MACE-MPA-0 (machine-learned potential) predicts that InCoF6 (R-3) has a stiffness matrix element C44 of 34.13 GPa, a ν$_H$ of 0.032, a polycrystalline longitudinal elastic wave velocity v$_l$ of 3.756 km s⁻¹, a transverse wave speed c$_T$ in a polycrystalline solid of 2.611 km s⁻¹ and an elastic Debye temperature θ$_D$ of 340.5 K.
PET-OMat-S (machine-learned potential) predicts that tetragonal intermetallic WNi$_3$ (I4/mmm) has a stiffness matrix element C44 of 128.7 GPa, a ν$_H$ of 0.335, a polycrystalline longitudinal elastic wave velocity v$_l$ of 5.350 km s⁻¹, a transverse wave speed c$_T$ in a polycrystalline solid of 2.662 km s⁻¹ and an elastic Debye temperature θ$_D$ of 389.8 K.
PET-MAD-S 1.6+D3(BJ) (machine-learned potential) gives ZnCN2 (R-3m) a stiffness matrix element C44 of 16.49 GPa and a ν$_H$ of 0.364.
EAM (force field) gives khatyrkite (Al$_2$Cu) a stiffness matrix element C44 of 60.08 GPa, a ν$_H$ of 0.319, a polycrystalline longitudinal elastic wave velocity v$_l$ of 6.863 km s⁻¹, a transverse wave speed c$_T$ in a polycrystalline solid of 3.540 km s⁻¹ and an elastic Debye temperature θ$_D$ of 481.5 K. In experiments on it, the Poisson's ratio is 0.34 and the Debye temperature is 402 K (single crystal, from elastic constants, pulse-echo-overlap elastic constants at 4.2 K).
PET-OMat-S (machine-learned potential) gives tetragonal intermetallic Ru$_2$CoAl (P4/mmm) a stiffness matrix element C44 of 132.9 GPa, a ν$_H$ of 0.313, a polycrystalline longitudinal elastic wave velocity v$_l$ of 6.074 km s⁻¹, a transverse wave speed c$_T$ in a polycrystalline solid of 3.169 km s⁻¹ and an elastic Debye temperature θ$_D$ of 449.6 K.
PET-MAD-S 1.6 (machine-learned potential) gives tetragonal In$_4$GeSb$_2$Se (I$\bar{4}$2m) a stiffness matrix element C44 of 25.91 GPa, a ν$_H$ of 0.317, a polycrystalline longitudinal elastic wave velocity v$_l$ of 3.586 km s⁻¹, a transverse wave speed c$_T$ in a polycrystalline solid of 1.857 km s⁻¹ and an elastic Debye temperature θ$_D$ of 194.6 K.
PET-OMat-S (machine-learned potential) predicts that Hf2WPt (Cmmm) has a stiffness matrix element C44 of 66.42 GPa, a ν$_H$ of 0.342, a polycrystalline longitudinal elastic wave velocity v$_l$ of 3.962 km s⁻¹, a transverse wave speed c$_T$ in a polycrystalline solid of 1.943 km s⁻¹ and an elastic Debye temperature θ$_D$ of 246.5 K.
MACE-MPA-0 (machine-learned potential) predicts that tetragonal intermetallic CrCo$_2$Ru (I$\bar{4}$m2) has a stiffness matrix element C44 of 146.3 GPa, a Γ-point frequency of the computational cell's topmost phonon branch of 222.0 1/cm, a ν$_H$ of 0.268, a polycrystalline longitudinal elastic wave velocity v$_l$ of 6.351 km s⁻¹, a transverse wave speed c$_T$ in a polycrystalline solid of 3.574 km s⁻¹ and an elastic Debye temperature θ$_D$ of 521.1 K.
PET-OMat-S (machine-learned potential) predicts that trigonal Ga$_2$AlBSb$_4$ (P3m1) has a stiffness matrix element C44 of 26.53 GPa, a ν$_H$ of 0.257, a H$_V$ (empirical estimate) of 4.538 GPa, a polycrystalline longitudinal elastic wave velocity v$_l$ of 4.249 km s⁻¹, a transverse wave speed c$_T$ in a polycrystalline solid of 2.430 km s⁻¹ and an elastic Debye temperature θ$_D$ of 267.6 K.
revTPSS gives bcc Na (remark: from a calculation that gave no moduli) a stiffness matrix element C44 of 5.9 GPa and a stiffness matrix element C66 of 5.9 GPa. Measurements on it find a C44 of 4.3 GPa.
MACE-MPA-0 (machine-learned potential) gives tetragonal AgCuAlInS$_4$ (I$\bar{4}$) a stiffness matrix element C44 of 28.36 GPa, a ν$_H$ of 0.353, a polycrystalline longitudinal elastic wave velocity v$_l$ of 4.647 km s⁻¹, a transverse wave speed c$_T$ in a polycrystalline solid of 2.213 km s⁻¹ and an elastic Debye temperature θ$_D$ of 265.3 K.
PET-OMat-S (machine-learned potential) gives rhombohedral AgInTe$_2$ (silver indium telluride) (R3m) a stiffness matrix element C44 of 8.05 GPa, a ν$_H$ of 0.371, a polycrystalline longitudinal elastic wave velocity v$_l$ of 2.856 km s⁻¹, a transverse wave speed c$_T$ in a polycrystalline solid of 1.295 km s⁻¹ and an elastic Debye temperature θ$_D$ of 132.5 K. Experimentally, AgInTe2 (I-42d) has a longitudinal speed of sound of 3.12 km/s (at room temperature, by ultrasonic pulse-echo, on a polycrystal) and a Debye temperature of 156 K (calorimetric, low-temperature heat capacity). Experimentally, AgInTe2 (diamond-like, I-42d) has a transverse speed of sound of 1.516 km/s (ceramic, ultrasonic resonance interference).